Calculated properties

At the r²SCAN+rVV10 with HSE06 band edges level, Nb vacancy in NbI4 (space group Cmc21) (in equilibrium with the phases into which the crystal would decompose) (remark: further charges may be stable) shows a defect formation energy ΔHD,q (q = +2, EF = EV) of 2.27 eV, a defect formation energy ΔHD,q (q = +1, EF = EV) of 2.21 eV, a defect formation energy ΔHD,q (q = 0, EF = EV) of 2.57 eV and a defect formation energy ΔHD,q (q = -1, EF = EV) of 2.86 eV.
According to DFT-r2SCAN, Hg3MgS2Se2 (space group R-3m) (lattice fixed to that of MgPb3S2Se2) has a calculated band gap of 0.00 eV.
According to r²SCAN+rVV10, AgTmP2Se6 (space group P-31c) has an ab-plane hole mass of 1.8 mₑ and a m*h,∥c of 1.5 mₑ.
At the r²SCAN+rVV10 level, GaSe (space group R3m) shows an exfoliation energy of 15.0 meV/Å^2, a per-atom exfoliation energy of 46 meV/atom, a monolayer ionization potential of 6.07 eV and a monolayer electron affinity of 3.52 eV.
At the DFT-r2SCAN level, a neutral Cu vacancy in Cu2ZnSiSe4 (space group Pmn21) (Cu-rich) shows a formation energy before relaxation of 0.25 eV.
At the r²SCAN+rVV10 level, CuYTeS (space group P21/c) shows a shear modulus μ of 33 GPa and a modulus of elasticity in tension of 86 GPa.
According to r²SCAN+rVV10, the neutral Va_Ca defect in anti-K2NiF4-type Ca4Sb2O (4c position, (x, y, z) = (0, 0.5, 0), calcium-rich environment) has a formation energy before relaxation of 4.82 eV and a net moment change of 0.0 μB.
According to HSE06+D3, SiBr2Cl (space group C2/m) (under an applied pressure of 1 GPa) has a lowest zone-centre optic mode frequency (negative when imaginary) of 19.60 cm⁻¹.
In experiments on ZrSi (Cmcm), the volume is 17.49 Å³/atom (diffraction). At the DFT-HSE06 level, β-zirconium monosilicide (space group Cmcm) shows a volume per atom of 17.4 A^3/atom.
According to DFT-r2SCAN, ZrPdF6 (space group P-31c) has a Pd root mean square displacement (1D RMSD) at 298 K of 0.098 Å, a Zr root mean square displacement (1D RMSD) at 298 K of 0.095 Å and a F root mean square displacement (1D RMSD) at 298 K of 0.135 Å.
At the r²SCAN+rVV10 level, Ba8SbP4 (space group F-43m) shows a mean Bader effective charge QB of Ba of 1.25 e, a mean Bader effective charge QB of Sb of -1.94 e and a mean Bader effective charge QB of P of -1.92 e.
According to r²SCAN+U, PtNiSbO6 (space group P42nm) has a ratio of bulk modulus to shear modulus of 2.34, a P-wave velocity VP of 6.45 km/s, a shear-wave speed cs of 3.36 km/s, an average sound velocity of 3.76 km/s, a θD of 505 K and a κL,min of 1.5 W m⁻¹ K⁻¹.
At the DFT-r2SCAN level, CuBiO3 (space group Pnma) shows a Bi root mean square displacement (1D RMSD) at 0 K of 0.031 Å, a Cu root mean square displacement (1D RMSD) at 0 K of 0.038 Å and an O root mean square displacement (1D RMSD) at 0 K of 0.060 Å.
At the GFN1-xTB (tight binding) level, AgCuMgI4 (space group I-4) shows a harmonic average of the effective mass of holes over crystal directions of 0.941 mₑ, a Hill shear modulus of 8.15 GPa, a polycrystalline Young's modulus (Hill) of 20.68 GPa, a highest phonon frequency at q = 0 for the cell used in the calculation of 253.7 cm⁻¹, an energy relative to the composition-weighted average of MgCu2I4 and MgAg2I4 in their I-42m forms of -8.860 meV/atom and a Poisson's ratio νH in the Hill approximation of 0.268.
In the lab, As2Se3 (amorphous) shows a density of 4.62 g/cm³ (290 K). In the lab, As2Se3 (phase not stated) shows a cohesive energy of 2.93 eV per atom (heats of formation). At the r²SCAN+rVV10 level, As2Se3 (diarsenic triselenide) (space group P21/m) shows an E_above_hull of 29 meV/atom, a cohesive energy of the solid of 2.95 eV atom⁻¹ and a mass per unit volume of 5.37 g/cc.
At the DFT-r2SCAN level, PtAsP (space group P21/c) shows a N(EF) of 0.038 per eV per atom.
According to DFT-r2SCAN, the (30-32) surface of DyPdIn (space group P-62m) has an electron work function of 3.71 eV.
At the r²SCAN+rVV10 level, Sr2GeS4 (space group Pnma) shows a shortest Ge–S bond length of 2.18 Å and a shortest Sr–S bond length of 2.86 Å.
At the DFT-r2SCAN level, Li8P2S (space group Immm) shows a m*_DOS (electrons) of 0.50 mₑ, a CB effective density of states at 300 K of 8.8e+18 per cm³, an energy of the next conduction band above the lowest one of 1.93 eV, a hole effective mass mp* of 0.70 mₑ, a hole density-of-states effective mass of 1.5 mₑ and a valence band effective density of states Nv at 300 K of 4.7e+19 per cm³.
At the r²SCAN+rVV10 level, TlLa5Se8 (space group I-4) shows a mean Bader effective charge QB of Tl of 0.50 e, a mean Bader effective charge QB of La of 1.83 e and a mean Bader effective charge QB of Se of -1.21 e.
At the DFT-r2SCAN level, ReNa2H9 (space group Pnma) shows a mh* (∥ b) of 4.3 mₑ, an a-axis hole effective mass of 5.3 mₑ and a m*h,∥c of 15 mₑ.
At the DFT-r2SCAN level, IrRuVMg (space group F-43m) shows a bulk modulus of 226 GPa.
At the TM level, the neutral Se_i defect in Y8PSe4S3 (space group R-3m) (32-atom host supercell) shows a N(E) within ~0.4 eV of EF of 0.363 states/eV per atom.
At the DFT-r2SCAN level, CdNi4Er (space group F-43m) shows a mean Bader effective charge QB of Er of 1.53 e, a mean Bader effective charge QB of Ni of -0.40 e and a mean Bader effective charge QB of Cd of 0.09 e.
At the DFT-r2SCAN level, MnTa (space group Pm-3m) shows a formation energy per atom of -0.13 eV atom⁻¹.
According to r²SCAN+U, Fe11ZnBiO19 (space group P63mc) has a mass per unit volume of 5.62 g/cc and an energy relative to competing phases of 33 meV/atom.
According to DFT-r2SCAN, Ca3LaMg2 (space group Pmc21) has a resistivity–mean free path product along the worst axis of 30.7 ×10⁻¹⁶ Ω m² and a current spin polarisation P of 5 %.
According to DFT-r2SCAN, GdHTe (space group P-6m2) has a barycentre of the filled part of the Te 5s band referenced to the valence band edge Ev of -10.57 eV, a n(Te 5p) per atom summed over filled states of 4.4 and a barycentre of the filled part of the Te 5p band referenced to the valence band edge Ev of -2.05 eV.
At the DFT-PBEsol level, NbZrLa2Ge2 (space group Immm) shows a lowest zone-centre optic mode frequency (negative when imaginary) of 73.06 cm⁻¹.
According to DFT-r2SCAN, NbCuBi2O6 (space group P21/c) has a n(Bi 6s) per atom summed over filled states of 1.7, a barycentre of the filled part of the Bi 6s band referenced to the valence band edge Ev of -9.49 eV, a n(Bi 6p) per atom summed over filled states of 1.3, a barycentre of the filled part of the Bi 6p band referenced to the valence band edge Ev of -5.28 eV, a n(Cu 3d) per atom summed over filled states of 9.6 and a barycentre of the filled part of the Cu 3d band referenced to the valence band edge Ev of -1.19 eV.
According to SevenNet-l3i5 (machine-learned potential), PtLaGe2Si (space group I4mm) has a volume per atom of 19.9 A^3/atom.
According to DFT-r2SCAN, a (110) slab of Er-124 (Cu4ErBa2O8) (terminated by CuO over O) has a γ_surf of 1.05 J/m².